DFT results

[DFT (r2SCAN)] AuGaSe2 (P42/m, no. 84): average volume per atom = 30.8 Å3/atom
[r2SCAN+rVV10] Bi3Co2La7 (Cmmm, no. 65): average volume per atom = 29.9 Å3/atom
[MACE-MPA-0 (machine-learned potential)] Ag2Br4KRb5 (C2/m, no. 12), -2.25% uniaxial strain along [100]: average volume per atom = 43.2 Å3/atom
[DFT (r2SCAN)] AlV3 (P63/mmc, no. 194): average volume per atom = 13.9 Å3/atom
[GFN1-xTB (tight binding)] ordered AlP0.2As0.8 (R-3m, no. 166), +2.4% uniaxial strain along [0001]: average volume per atom = 16.7 Å3/atom
[r2SCAN+rVV10] Ba4OPSb (I4mm, no. 107): average volume per atom = 34.0 Å3/atom
[DFT (r2SCAN)] InS5Sr2Ti (Cmc21, no. 36): average volume per atom = 23.3 Å3/atom
[DFT-PBEsol] BrCs2F6Fe (I4/mmm, no. 139), -1.2% uniaxial strain along [110]: average volume per atom = 19.7 Å3/atom
[mBEEF] ordered Sc0.75Al0.25N (I4/mmm, no. 139), -0.5% biaxial strain in the (001) plane: average volume per atom = 10.7 Å3/atom
[DFT (r2SCAN)] rock salt InN, -1% uniaxial strain along [111]: average volume per atom = 12.5 Å3/atom [experiment: unstrained InN (P63mc): volume 15.39 Å³/atom (diffraction)]
[DFT (r2SCAN)] AcCuHSb (P3m1, no. 156): average volume per atom = 20.6 Å3/atom
[PET-OMat-S (machine-learned potential)] Ag2EuSi2 (I4/mmm, no. 139), +1.6% biaxial strain in the (110) plane: average volume per atom = 20.1 Å3/atom [experiment: unstrained Ag2EuSi2 (I4/mmm): volume 19.37 Å³/atom (diffraction)]
[PET-OMat-S (machine-learned potential)] CuCdZn5Se7 (R3m): average volume per atom = 24.0 Å3/atom
[DFT (r2SCAN)] Ni3SnSe2S2 (C2): average volume per atom = 19.7 Å3/atom
[r2SCAN+U+rVV10] Br6FeMnRb2 (C2/m, no. 12): average volume per atom = 29.2 Å3/atom
[r2SCAN+rVV10] I4InLiNa2 (Cmcm, no. 63): average volume per atom = 34.2 Å3/atom